Calculated properties

We ran r²SCAN+rVV10 on BiCrSe2 in R-3m and found that its shear modulus G is 20.2 GPa, its elastic modulus is 55.2 GPa, its Poisson's ratio is 0.36, its density is 7.14 g/cm³, its bulk modulus under hydrostatic loading is 65.3 GPa and its universal anisotropy index (5G_V/GR + KV/KR − 6) is 7.1.
We ran r²SCAN on LaCrPuO6 in P-31c, No. 163 and found that its effective density of states in the valence band at room temperature is 1.1e+20 per cm³, its energy offset ΔE to the next same-spin valence band is 0.00 eV and its energy distance to the opposite-spin VBM is 1.42 eV.
We ran r²SCAN on LaRu2Ge2B in P4/mmm, No. 123 and found that its bare intraband plasma frequency ħω_p is 4.05 eV, its lowest principal unscreened plasma frequency is 3.57 eV, its lowest plasmon frequency is 15.56 eV, its opaque-surface solar absorptance α_sol is 50 %, its visible light transmission (VLT) through a 10 nm film is 35 % and its spectral extent of optical hyperbolicity is 0.00 eV.
When Ru4Cu3Ag2 in Imm2, No. 44 (pressure: 2 GPa) is calculated with r²SCAN, the longest Ag–neighbour distance in the first coordination sphere is 2.830 angstrom and the dilatation ΔV/V is -0.969 %.
When Cs2NaVS4 in P21/m, No. 11 is calculated with r²SCAN+rVV10, the minimum vanadium–sulfur bond distance d_min is 2.13 angstrom, the minimum sodium–sulfur bond distance d_min is 2.72 angstrom and the minimum cesium–sulfur bond distance d_min is 3.47 angstrom.
When CrNbVO6 in P42nm, No. 102 is calculated with r²SCAN+U, the average spin moment ms per Cr site including the moments it induces is 3 Bohr magnetons and the average spin moment ms per V site including the moments it induces is 1 Bohr magnetons.
When La2BeO4 in Pnma, No. 62 is calculated with r²SCAN, the electronic dielectric constant is 3.86, the lowest zone-center optical phonon frequency is 40 1/cm, the highest zone-centre phonon wavenumber with the longitudinal-optical (LO) correction is 853 1/cm and the average polar-mode frequency ⟨ω⟩ is 169 1/cm.
When a largely disordered Tl3Mo electrode on a-Al2O3 is calculated with r²SCAN (remark: a learned potential made the glass; this method failed its lab check), the WF_eff is 3.636 eV.
We ran GGA-PBEsol on L21 Cu2ZrIn and found that its volume is 15.9 A^3/atom. When Cu2ZrIn (Fm-3m) is measured, the volume is 16.15 Å³/atom (diffraction).
When YAg2F6 in C2/m, No. 12 is calculated with r²SCAN, the electron DOS effective mass is 15 m_e, the effective density of states at the conduction band edge at room temperature is 1.5e+21 per cm³, the energy distance to the next-lowest conduction band with the same spin orientation is 3.03 eV, the ΔE from CBM to opposite-spin CBM is 3.00 eV, the effective hole mass is 6.5 m_e and the hole DOS effective mass is 5.7 m_e.
We ran r²SCAN on Y3RhIr2In2Ge in Amm2, No. 38 and found that its density of states at the Fermi energy including spin-orbit interaction is 0.60 per eV per atom.
We ran r²SCAN+rVV10 on Ag2HgGeS4 in I-4, No. 82 and found that its density is 5.61 g/cm³, its energy relative to competing phases is 5 meV/atom and its cohesive energy (E_coh) is 3.21 eV/atom. In experiments on Ag2HgGeS4 (orthorhombic), the density is 5.629 g/cm³ (X-ray density).
When Ti4Ru7Ge6 in Im-3m is calculated with r²SCAN, the Bader partial charge averaged over Ti sites is 1.52 e, the Bader partial charge averaged over Ru sites is -0.65 e and the Bader partial charge averaged over Ge sites is -0.26 e.
When Sc4AsS3 in I4/mmm, No. 139 is calculated with r²SCAN, the shear modulus G is 61.4 GPa, the elastic modulus is 153 GPa, the Poisson's ratio is 0.25, the density is 3.95 g/cm³, the bulk modulus under hydrostatic loading is 101 GPa and the universal anisotropy index (5G_V/GR + KV/KR − 6) is 0.97.
When RbK3Cd2Pb2 in Pm is calculated with HSE, the calculated VBM–CBM gap is 0.26 eV.
We ran r²SCAN on Zr4Rh7Ga6 in Im-3m, No. 229 and found that its shear modulus G is 73.5 GPa, its elastic modulus is 193 GPa, its Poisson's ratio is 0.31, its density is 9.19 g/cm³, its bulk modulus under hydrostatic loading is 174 GPa and its universal anisotropy index (5G_V/GR + KV/KR − 6) is 0.19.
We ran PET-OMat-S (machine-learned potential) on Zr3SnO in Pm-3m, No. 221 and found that its lowest q = 0 optical phonon frequency ν_opt (minus sign if imaginary) is 107.9 1/cm.
When Fm-3m K2S(110) on I-4 Cu2ZnSnS4(001), fit 2 is calculated with r²SCAN+rVV10, the minimum interfacial distance is 2.24 angstrom and the interfacial dipole energy is -1.62 eV.
We ran r²SCAN+D3(BJ) on TiPt2S6 in R-3 (remark: doubtful) and found that its directional harmonic mean hole mass ⟨1/mh*⟩⁻¹ is 1.220 m_e.
We ran GGA-PBEsol on Hf2WAl3 in R-3m, No. 166 and found that its enthalpy of formation is -0.34 eV/atom.
We ran r²SCAN on Ca3Ga4O9 in Cmm2 and found that its position of the hole polaron level relative to the valence band edge is 2.45 eV and its self-trapping energy EST of a hole is 1.11 eV.
When Ti4Ru4C3N in I4mm, No. 107 is calculated with GGA-PBEsol, the bulk modulus B is 279 GPa.
We ran r²SCAN on Ti5FeCo6 in Immm, No. 71 and found that its principal component of the electric field gradient at the iron site is -0.27 ×10²¹ V/m² and its EFG asymmetry parameter η at the Fe site is 0.00.
We ran r²SCAN on V3Cr2Ga in P4/mmm and found that its bare plasma frequency ωpl is 2.55 eV, its vF,rms is 2.16 ×10⁵ m/s, its resistivity–mean free path product (ρλ) is 18.2 ×10⁻¹⁶ Ω m², its ωp,min is 0.83 eV, its highest plasma frequency ωp in any direction is 3.06 eV and its product of resistivity and electron mean free path along the most favourable axis is 12.6 ×10⁻¹⁶ Ω m².